Computed values

According to r2SCAN meta-GGA, Rh2InSi [P4/mmm] has an EFG tensor eigenvalue V_zz for Rh of -1.15 ×10²¹ V/m², a Rh-site field-gradient asymmetry parameter of 0.00, an EFG tensor eigenvalue V_zz for In of -7.24 ×10²¹ V/m², an In-site field-gradient asymmetry parameter of 0.00, an In quadrupolar coupling magnitude of 135 MHz and a frequency of the uppermost In NQR line of 22.5 MHz.
At the r2SCAN with HSE06 band edges level, a tin vacancy in Sn3GeO8 [Immm] (site 4f at 0.25 0.5 0) shows a (-1/0) defect level above the top of the valence band of 1.85 eV and a (-1/0) defect level below the bottom of the conduction band of 1.02 eV.
According to r2SCAN+U, Zn2Fe3RhO8 [R-3m] has an AFM ordering temperature (T_N) of 41 K, a magnetic ordering temperature in the mean-field approximation of 83 K, a Curie-Weiss temperature θ_CW of 31 K, a spin wave (SW) bandwidth W_SW of 16 meV, a highest magnon speed of 2.0 km/s and a lowest magnon propagation speed of 0.26 km/s.
At the r2SCAN meta-GGA level, Ba3SrTc2N6 [P-3m1] shows a formation energy from the elements of -0.84 eV per atom.
According to r2SCAN+U, Ba2ZnFeO6 [Fm-3m] has an EFG tensor eigenvalue V_zz for Ba of 0.00 ×10²¹ V/m², an EFG tensor eigenvalue V_zz for Zn of 0.00 ×10²¹ V/m², an EFG tensor eigenvalue V_zz for Fe of 0.00 ×10²¹ V/m², an EFG tensor eigenvalue V_zz for O of 11.4 ×10²¹ V/m², an O-site field-gradient asymmetry parameter of 0.00 and an O quadrupolar coupling magnitude of 7.08 MHz.
According to optB88-vdW, chrysoberyl (BeAl2O4) has a formation energy from the elements of -3.27 eV per atom. Measurements on it find a formation enthalpy of -2301 kJ/mol, or -3.407 eV/atom (298 K, Kubaschewski's thermochemical tables).
According to r2SCAN meta-GGA, Sc4Co3Pt [R-3m] has a CIELAB lightness of 75, a CIE 1976 a* coordinate of 2, a CIELAB b* of 4 and a C*_ab of 4.
According to HSE06 hybrid DFT, Ni on V's site in brannerite-type CdV2O6 [C2/m] has a (+1/+2) defect level above the top of the valence band of 0.39 eV, a (+1/+2) defect level below the bottom of the conduction band of 3.29 eV, a (0/+1) defect level above the top of the valence band of 1.14 eV, a (0/+1) defect level below the bottom of the conduction band of 2.55 eV, a (-3/-2) defect level above the top of the valence band of 2.67 eV and a (-3/-2) defect level below the bottom of the conduction band of 1.02 eV.
According to r2SCAN meta-GGA, LaGaTeO6 [P-31c] has a ratio of bulk modulus to shear modulus of 2.44, a longitudinal sound velocity of 6.15 km/s, a shear wave velocity of 3.17 km/s, a mean sound speed of 3.55 km/s, a Debye temperature T_D of 445 K and a minimum phonon thermal conductivity of 1.2 W m⁻¹ K⁻¹.
According to r2SCAN+U, Ba3Fe2HfO8 [P-3m1] has a volume of 15.9 Å³/atom.
At the r2SCAN meta-GGA level, Mn3CAs [Cmcm] (remark: metallic, and in good metals electrons carry most of the heat) shows a ratio of bulk modulus to shear modulus of 1.49, a longitudinal sound velocity of 5.16 km/s, a shear wave velocity of 3.07 km/s, a mean sound speed of 3.40 km/s, a Debye temperature T_D of 438 K and a minimum phonon thermal conductivity of 1.2 W m⁻¹ K⁻¹.
At the r2SCAN meta-GGA level, TiIrO4 [Cmmm] shows an optical dielectric constant (real part, 633 nm) of 7.5 and an imaginary part of the dielectric constant at a wavelength of 633 nm of 3.6.
According to r2SCAN+rVV10 with HSE06 band edges, F on O's site in PdSeO3 [P21/m] (site 4f at 0.3 0.54 0.29) has a ZPL (e⁻ capture at q = 0) of 1.50 eV, a Franck–Condon relaxation energy on electron trapping by the 0 charge state of 1.14 eV, a mean phonon energy E_ph for capture of an electron by the 0 charge state of 19 meV, a lower-bound Huang-Rhys factor for capture of an electron by the defect with charge 0 of 59.0 and a classical activation energy for non-radiative electron capture by a centre of charge 0 of 0.03 eV.
According to r2SCAN meta-GGA, Mo4Mn [I4/m] has a molybdenum 4d occupation number per atom of 5.2, an occupied Mo 4d band center relative to the Fermi level of -2.62 eV, a manganese 3d occupation number per atom of 5.6 and an occupied Mn 3d band center relative to the Fermi level of -2.62 eV.
At the r2SCAN meta-GGA level, YSc2Al9 [P4/mmm] shows an absorption cross section per unit volume of a small sphere in water from 400 to 700 nm of 9.5 μm²/μm³ and an absorption cross section per unit volume of a small sphere in water from 700 to 1350 nm of 5.2 μm²/μm³.
At the HSE06 hybrid DFT level, Sr3GaSb [C2/m] shows a calculated VBM–CBM gap of 0.00 eV.
According to MACE-MPA-0+D3(BJ) (machine-learned potential), SrAl2S4 [I422] has a bulk modulus K of 44 GPa.
At the r2SCAN+rVV10 level, La3AlO [Pm-3m] shows an absorption cross section per unit volume of a small sphere in water from 400 to 700 nm of 22 μm²/μm³ and an absorption cross section per unit volume of a small sphere in water from 700 to 1350 nm of 4.8 μm²/μm³.
According to HSE06 hybrid DFT, a nitrogen dopant on an oxygen site in amorphous Ge33.33O66.67 (remark: this method missed its lab check; a learned potential made the glass; only 2 of 6 sites gave a value) has a standard deviation over sites of the vertical charge transition level above the VBM, charge +1 to 0 of 0.23 eV.
According to r2SCAN meta-GGA, YNiIr2B [P4/mmm] has an interband ε_2 at 3 eV of 14 and an interband ε_2 at 5 eV of 9.8.
According to r2SCAN+rVV10 with HSE06 band edges, antisite tellurium on the cadmium sublattice in MgCdTe2 [R3m] (remark: further charges may be stable) has a zero-phonon line for hole capture in charge state -2 of 1.49 eV, a relaxation energy E_rel (hole capture, initial charge -2) of 0.34 eV, a mean phonon energy of the q → q + 1 hole-capture transition with q = -2 of 20 meV, a lower bound on the Huang–Rhys factor S for hole capture in charge state -2 of 16.6, a classical activation barrier to radiationless hole capture at a centre of charge -2 of 0.99 eV and a PL band maximum ħω_max for radiative capture of a VBM hole in charge state -2 of 1.16 eV.
At the MACE-MPA-0 (machine-learned potential) level, FeB-type HfSi [Pnma] (+1.5% biaxial strain in the (100) plane) shows a total energy per atom referenced to zero strain of 6.896 meV atom⁻¹ and a mean in-plane stress σ_∥ (positive = tensile) of 4.189 GPa.
According to r2SCAN meta-GGA, Sc4RuGa [P4/mmm] has an intraband plasma frequency of 2.44 eV, a square root of the mean-square Fermi velocity of 2.35 ×10⁵ m/s, a bulk resistivity × electron mean free path of 21.9 ×10⁻¹⁶ Ω m², a lowest Drude plasma frequency of 0.93 eV, a largest principal plasma frequency of 2.92 eV and a resistivity–mean free path product along the best axis of 15.6 ×10⁻¹⁶ Ω m².
According to r2SCAN+U shifted to the HSE06 gap, Li2FeGeO4 [Pmn2_1] has a threshold energy for direct absorption of 1 per micrometer of 3.86 eV, a calculated absorption onset relative to the band gap of 1.10 eV, a threshold energy for direct absorption of 10 per micrometer of 5.38 eV, an optical absorption coefficient for vertical transitions at a wavelength of 589 nm of 0.00 per μm and a theoretical maximum power conversion efficiency of a 0.5 μm thick solar cell from direct absorption of 1.1 %.
At the r2SCAN+rVV10 level, Rb2Ag2ZrS4 [C222] shows an effective mass of electrons of 0.43 mₑ.
At the r2SCAN+rVV10 with HSE06 band edges level, antisite sulfur on the silicon sublattice in Ge2SiS4 [P2_1/c] (in the growth that favours it most) shows a formation energy (E_F = E_g/2) of 2.63 eV.
At the a fit to the RPA's screening (on r2SCAN's bands) level, CdSiP2 chalcopyrite shows a screening wavenumber of 1.24 Å⁻¹.
According to r2SCAN+rVV10, K2TlGdI6 [C2] has a hull distance of 43 meV atom⁻¹, an energy of cohesion of 3.16 eV per atom, a D_calc of 4.35 g/cm^3 and a SOC-corrected formation energy of -1.405 eV per atom.
At the r2SCAN+U level, TmMnO3 [Pnma] shows a minimum Mn–O interatomic distance of 1.91 angstrom and a minimum Tm–O interatomic distance of 2.19 angstrom.
According to v2-sregTM, HfTiCSi [Pmn2_1] has a calculated VBM–CBM gap of 0.00 eV.
At the r2SCAN meta-GGA level, a (001)-oriented SnO2 surface [Pbcn] (O-terminated, with Sn, O, O, Sn, O, O and Sn beneath) shows an occupied surface-state energy relative to the VBM of 0.62 eV and an average surface stress (f_xx + f_yy)/2 (positive in tension) of 2.6 N/m.
At the r2SCAN meta-GGA level, BaAg6F12 [R-3m] shows a largest on-site spin moment (sphere-integrated) of 0.22 μ_B.